V2O5 (C2/m, monoclinic) | DFT-HSE06 | computed least direct gap 3.75 eV; vs measured: V2O5 (Pmmn): smallest direct gap 2.3 eV (powder, diffuse reflectance)
BrClO4 (P21, monoclinic) | HSE06+D3 | energy of formation 0.23 eV/atom
NiKH3 (Pm-3m, cubic) | DFT-PBE | net moment 0.00 μB/atom
Sn4As3 (R-3m, rhombohedral) | phonons alone in PBEsol, at 300 K | mean free path of electrons at 300 K 10.2 nm
Sr6PtAs (R-3) | DFT-r2SCAN | energy of formation -0.64 eV/atom
ThBC (I41/amd, tetragonal) | DFT-r2SCAN | energy of formation -0.53 eV/atom
Pt2TlNa3Se4 (P21, monoclinic) | HSE06 with spin-orbit coupling | band gap with spin-orbit coupling in HSE06 1.63 eV | spin splitting at the valence edge in HSE06 79 meV | linear coefficient of the valence edge's spin splitting in HSE06 0.20 eV Å | share of Rashba's pattern in the valence edge's spins in HSE06 46 % | share of the valence edge's spins on one axis in HSE06 99 % | overall share of the valence edge's spins on one axis in HSE06 99 %
ThCr2Si2-type Co2NpSi2 | DFT-r2SCAN | density 9.27 g/cm³ | energy above competing phases -66 meV/atom | cohesive energy 5.23 eV/atom | states at Fermi level 0.51 per eV per atom